Simulation summary

r2SCAN predicts that the (110) surface of TiO2 (space group Pbcn) has a surface ionization potential (IP) of 7.7 eV. As measured, TiO2 (P42/mnm) has a surface ionisation energy of 8.2 eV ((110) face).

r2SCAN+rVV10 shifted to the HSE06 gap gives triclinic C₁₄H₂₀N₂O (space group P-1, No. 2) a lowest photon energy with direct absorption coefficient α_dir ≥ 1 μm⁻¹ of 5.33 eV, a computed onset–gap separation (E_onset − E_gap) of 0.09 eV, a lowest photon energy with direct absorption coefficient α_dir ≥ 10 μm⁻¹ of 5.42 eV, a coefficient of direct absorption for 589 nm light of 0.00 per μm and an ideal solar conversion efficiency of a 0.5 micron thick PV cell without phonon-assisted absorption of 0.0 %.

HSE06 gives a monoclinic Mo2 O9 Zn3(100) slab (space group P2₁/m, No. 11) (top layer O, then Mo, from the bulk band edges) a surface ionization potential (IP) of 8.7 eV.

r2SCAN gives orthorhombic B2 C1 U1 (space group Pmma, No. 51) a mean atoms-in-molecules (AIM) charge on U of 1.81 e, a mean atoms-in-molecules (AIM) charge on B of 0.26 e and a mean atoms-in-molecules (AIM) charge on C of -2.34 e.

r2SCAN+SOC gives tetragonal Ga2 Te4 Zn1 (space group P-42m, No. 111) (remark: The undoped crystal's own electrons and holes change the coefficient by 10 μV/K or more up to 10¹⁸ per cm³ at 900 K, and the second set's often at heavier doping and lower temperature too. Those values hang on the gap, and on giving electrons and holes the same relaxation time. r2SCAN usually makes a gap too narrow. HSE06 gives these bands a gap of 1.08 eV) a Seebeck coefficient along a at zero doping and T = 600 K of -249 uV/K, a Seebeck coefficient along a at zero doping and T = 900 K of -186 uV/K, an intrinsic Seebeck coefficient along the c axis at 600 K of -374 uV/K and an intrinsic Seebeck coefficient along the c axis at 900 K of -263 uV/K.

r2SCAN+rVV10 gives monoclinic Se6 Sr2 Tl2 U1 (space group C2/m, No. 12) a Tl 6s electron count per atom (filled states) of 1.9, an occupied Tl 6s band centre relative to the VBM of -3.88 eV, a Tl 6p electron count per atom (filled states) of 1.0, a U 6d electron count per atom (filled states) of 2.9, a U 5f electron count per atom (filled states) of 2.8 and an occupied U 5f band centre relative to the VBM of -0.85 eV.

r2SCAN gives CaGdCuSeS2 (space group Cmcm) a zz component of the Ca electric-field-gradient tensor in its principal axis system of -1.66 ×10²¹ V/m², a quadrupole asymmetry parameter for calcium of 0.47, a size of the Ca NMR quadrupolar coupling CQ of 1.63 MHz, a maximum calcium nuclear quadrupole resonance (NQR) frequency of 0.342 MHz, a zz component of the Gd electric-field-gradient tensor in its principal axis system of 6.94 ×10²¹ V/m² and a quadrupole asymmetry parameter for gadolinium of 0.32.

r2SCAN+rVV10 gives monoclinic Cl2 Cs1 I1 Li2 (space group P2₁/m, No. 11) an electron m* (∥ b) of 0.39 mₑ, a conduction-band effective mass at 9° from [10−1] of 0.41 mₑ and a conduction-band effective mass at 14° from [101] of 0.45 mₑ.

r2SCAN predicts that Zr2Ni3Pt3 (space group Pmmm) has a zz component of the Zr electric-field-gradient tensor in its principal axis system of -2.17 ×10²¹ V/m², a quadrupole asymmetry parameter for zirconium of 0.93, a size of the Zr NMR quadrupolar coupling CQ of 9.23 MHz and a maximum zirconium nuclear quadrupole resonance (NQR) frequency of 2.47 MHz.

r2SCAN gives orthorhombic Ag1 Hf1 Sc1 (space group Cmcm, No. 63) an electronic density of states at the Fermi level N(EF) of 0.79 per eV per atom.

r2SCAN+rVV10 predicts that monoclinic NdCl₃·6H₂O (space group P2/c, No. 13) (remark: 4f levels left out) has a distance to the convex hull of 0.0 meV/atom and a mass density of 2.42 g/cm3. As measured, it has a density of 2.3 g/cm³ (298 K).

r2SCAN predicts that cubic Ag1 Al1 Sc1 Zn1 (space group F-43m, No. 216) (+3% biaxial (001) strain at constant perpendicular cell length) (remark: doubtful: the average over energy may be far from the value at the Fermi level itself, and can even change the other way) has a density of states N(E) averaged over approximately EF ± 0.2 eV of 0.302 states/eV per atom.

r2SCAN+rVV10 predicts that Pd (001) on top of Ca-terminated CaZrO₃ (010) (remark: this method failed a lab check: a work of adhesion's change between two substrates) has an interfacial cleavage energy of 1.28 J m-2, a work of adhesion (lesser of the work of separation and twice the metal surface energy) of 1.28 J m-2 and a Young–Dupré contact angle of 113 deg.

r2SCAN predicts that ZrNiH3 (space group Cmcm) has a compression modulus of 161 GPa.

r2SCAN gives tetragonal Ca4 Pd3 Pt1 (space group P4/mmm, No. 123) a G of 25 GPa and a Young modulus of 67 GPa.

r2SCAN predicts that Hf4Bi2AsP (space group P-3m1) (remark: metallic, and in good metals electrons carry most of the heat) has a ratio of bulk to shear moduli (K/G) of 1.86, a speed of sound (longitudinal) of 4.12 km/s, a transverse speed of sound of 2.31 km/s, a Debye velocity of 2.57 km/s, a ΘD of 273 K and a minimum lattice thermal conductivity of 0.62 W m-1 K-1.

r2SCAN+U gives rhombohedral Al1 Fe1 O3 (space group R-3, No. 148) a second-order elastic constant C11 of 417 GPa, a second-order elastic constant C12 of 172 GPa, a second-order elastic constant C13 of 136 GPa, a second-order elastic constant C33 of 383 GPa, a second-order elastic constant C44 of 110 GPa and a second-order elastic constant C14 of 17.6 GPa.

MACE-MPA-0 (machine-learned potential) predicts that Zr4FeCo (space group I422) has a volume per atom of 19 A^3/atom.

r2SCAN gives an orthorhombic Hf1 La2 O5(001) slab (space group Pnma, No. 62) (top layer O, then La) an outward displacement of the outermost O atoms relative to the slab centre of -0.14 Å.

r2SCAN+SOC gives monoclinic Al1 Se3 Y1 (space group Pm, No. 6) a valence-band spin-splitting energy of 10 meV, an α (VB spin splitting) of 0.30 eV Å, a conduction band spin-splitting energy of 0.00 meV and a SOC-induced spin-splitting parameter α (conduction band) of 0.07 eV Å.

r2SCAN gives cubic Ni3 Te4 Ti1 (space group P-43m, No. 215) a Ni 3d electron count per atom (filled states) of 8.9, a band center ε_3d − EF of occupied Ni states of -1.71 eV, a Ti 3d electron count per atom (filled states) of 3.0, a band center ε_3d − EF of occupied Ti states of -1.94 eV, a Te 5s electron count per atom (filled states) of 1.8 and a band center ε_5s − EF of occupied Te states of -11.64 eV.

r2SCAN+SOC gives HfZr2Ni3PdAs4 (space group Pm) (remark: The undoped crystal's own electrons and holes change the coefficient by 10 μV/K or more up to 10²¹ per cm³ at 300 K, up to 10²¹ at 600 K and up to 10²¹ at 900 K, and the second set's often at heavier doping and lower temperature too. Those values, of which some even have their sign reversed, hang on the overlap, and on giving electrons and holes the same relaxation time. r2SCAN can close a real gap. HSE06 gives these bands no gap) an intrinsic thermopower at room temperature with a scattering rate proportional to the density of states of 2 uV/K, an intrinsic thermopower at 600 K with a scattering rate proportional to the density of states of 14 uV/K and an intrinsic thermopower at 900 K with a scattering rate proportional to the density of states of 17 uV/K.

r2SCAN+rVV10, without spin-orbit coupling, over all directions predicts that RbTlGeS3 (space group C2/m) has an electron effective mass m* of 1.09 mₑ.

r2SCAN+rVV10 gives plumboselite (Pb₃O₂(SeO₃)) a mean force-constant self-term for Pb of 142 N/m, a mean force-constant self-term for Se of 534 N/m and a mean force-constant self-term for O of 175 N/m.